Simulation summary

Sc3RhNi2 intermetallic in No. 123; PET-OMat-S (machine-learned potential); elastic constant C44: 48.68 GPa; Poisson's ratio (Hill average): 0.318; longitudinal speed of sound in a polycrystal: 5.390 km/s; transverse speed of sound in a polycrystal: 2.783 km/s; elastic Debye temperature: 366.4 K
LaPd7 intermetallic in No. 225; r²SCAN; states at the Fermi level: 0.89 per eV per atom
Ru-1212 (Ru-1212) in No. 123; HSE; calculated band gap: 1.20 eV
V4Zr intermetallic in No. 87; SG4; volume: 14.9 Å³ per atom
SrScPuO6 (strontium scandium plutonium oxide) in No. 163; r2SCAN+U; electrons per atom (filled shells, Sc 3d): 1.2; band centre from the valence band top (filled shells, Sc 3d): -2.25 eV; electrons per atom (filled shells, Pu 6d): 1.6; band centre from the valence band top (filled shells, Pu 6d): -3.26 eV; electrons per atom (filled shells, Pu 5f): 4.7; band centre from the valence band top (filled shells, Pu 5f): -1.81 eV
Cs2SrBr2Cl2 in I4/mmm; r2SCAN+rVV10; electrons per atom (filled shells, Cs 5p): 6.0; band centre from the valence band top (filled shells, Cs 5p): -6.39 eV; electrons per atom (filled shells, Br 4p): 5.8; band centre from the valence band top (filled shells, Br 4p): -0.29 eV; electrons per atom (filled shells, Cl 3p): 5.8; band centre from the valence band top (filled shells, Cl 3p): -1.58 eV
SrPd intermetallic in No. 194; r²SCAN; mean Bader charge (Sr): 1.29 e; mean Bader charge (Pd): -1.29 e
praseodymium phosphide (PrP) in No. 225; HSE; undoped Seebeck coefficient with scattering by density of states (300 K): -4 μV/K; undoped Seebeck coefficient with scattering by density of states (600 K): -10 μV/K; undoped Seebeck coefficient with scattering by density of states (900 K): -16 μV/K
ZrCu3Si2 (zirconium copper silicide) in No. 12; r²SCAN; resistivity times mean free path along worst axis: 22.4 ×10⁻¹⁶ Ω m²
Y5Ir3 in P63/mcm; r²SCAN; absorption of a small sphere in water (400 to 700 nm): 15 μm²/μm³; absorption of a small sphere in water (700 to 1350 nm): 4.4 μm²/μm³
chalcopyrite silver indium selenide, -3% [110] uniaxial strain; GAM; volume: 30.6 Å³ per atom [expt.: unstrained AgInSe2 (I-42d): volume 27.00 Å³/atom (diffraction)]
non-crystalline As25Te57Se18; r2SCAN+rVV10 (remark: a learned potential made the glass; its conductivities tend to be high); Cahill-Pohl minimum thermal conductivity at 300 K: 0.23 W/(m K); Cahill-Pohl minimum thermal conductivity at high temperature: 0.23 W/(m K); longitudinal speed of sound: 2.12 km/s; transverse speed of sound: 1.11 km/s
CrTa11N12 (chromium tantalum nitride) in No. 189; r²SCAN; density: 13.61 g/cm³; energy above competing phases: 39 meV/atom; cohesive energy: 7.46 eV/atom; states at Fermi level: 0.16 per eV per atom
protactinium monocarbide (PaC) in No. 225, (100) slab; GGA-PBEsol; work function: 2.25 eV
Mg3BN3 in P63/mmc, B on N's site, site 4e at 0 0 0.08; r2SCAN with HSE06 band edges (remark: further charges may be stable); transition level above valence band (-1/-2): 2.50 eV; transition level below conduction band (-1/-2): 0.04 eV
Mn4AgAl5 in P4/mmm; PBEsol+DMFT; largest lasting moment of a d shell in the paramagnet: 2.258 μB; largest instantaneous moment of a d shell: 2.756 μB
Mo3Ru in P4/mmm, on the lattice of Ta3Ru; DFT-LDA; density of states within about 0.2 eV of the Fermi level: 1.255 states/eV per atom; mean Fermi velocity: 3.192 10⁵ m/s
Th3PuO8 (thorium plutonium oxide) in No. 166; r²SCAN; calculated least direct gap: 1.49 eV; calculated band gap with spin-orbit coupling: 0.78 eV
TlPTeO5 in P-1, at 300 K; r²SCAN; median free path (heat carriers): 2.8 nm; median speed (heat carriers): 1.8 km/s; median lifetime (heat carriers): 1.8 ps
SnGeAs2 in No. 122; DFT-LDA; density of states within about 0.2 eV of the Fermi level: 0.341 states/eV per atom
La3Au4Al2 intermetallic in No. 12; r²SCAN; unscreened plasma energy of free electrons: 3.33 eV; least unscreened plasma energy over polarisations: 2.73 eV; lowest plasmon: 12.35 eV; plasmonic quality −ε1/ε2 at 633 nm: 0.41; sunlight absorbed by an opaque piece: 39 %; daylight through a 10 nm film: 32 %
C12H32Cl2CuN4O8 in P-1; r2SCAN+rVV10; effective density of valence states at 300 K: 8e+20 per cm³; distance to the next valence band of its spin: 1.72 eV; distance to the valence top of the other spin: 1.52 eV
nickel arsenate (Ni3(AsO4)2) in No. 2; r2SCAN+U; distance to the next valence band of its spin: 0.17 eV
TiAu2Zn6 intermetallic in No. 12; r²SCAN; wavelength (dip in reflectance): 410 nm; reflectance (dip in reflectance): 59 %
Sr6Sc2Al4O15 in C2, interstitial H; HSE; transition level above valence band (+1/-1): 3.66 eV; transition level below conduction band (+1/-1): 2.11 eV
Ge2Te3S in No. 5; MACE-MPA-0 (machine-learned potential) (remark: doubtful: it relaxed to a cell whose proportions differ from the given one's by over 8%); bulk modulus: 17 GPa
ZrPN3 in No. 15, T/K = 300; r²SCAN; lattice thermal conductivity: 8.6 W/(m K); isotopically pure lattice thermal conductivity: 8.7 W/(m K); lattice thermal conductivity in 100 nm grains: 5.2 W/(m K); lattice thermal diffusivity: 3.6 mm²/s; isochoric heat capacity: 2.36 MJ/(m³ K); heat capacity weighted anharmonic linewidth percent of frequency: 1.4
CaY2SnO6 in R3, +3% biaxial strain in the (10-10) plane; r2SCAN+rVV10; calculated band gap: 4.02 eV
HfRePtSe6 (hafnium rhenium platinum selenide) in No. 156, constrained to the HfZrPtSe6 lattice; DFT-LDA; net magnetic moment: 0.07 μB per atom
LiMnPO4·H2O in No. 33; r2SCAN+U; net magnetic moment: 0.00 μB per atom
monoclinic Ta6S (10-1)/cubic Cs (110); r2SCAN+rVV10; work of separation: 0.822 J/m²; shortest distance across: 3.52 Å; contact potential: 1.84 eV
LiZnPO4·H2O in No. 33, p-type transport; r2SCAN+SOC (remark: The holes are so heavy that they may hop rather than move in bands, which the calculation assumes); Seebeck coefficient at 900 K (doping 1e+18 per cm³): 841 μV/K; Seebeck coefficient at 900 K (doping 1e+19 per cm³): 642 μV/K; Seebeck coefficient at 900 K (doping 1e+20 per cm³): 444 μV/K; Seebeck coefficient at 900 K (doping 1e+21 per cm³): 245 μV/K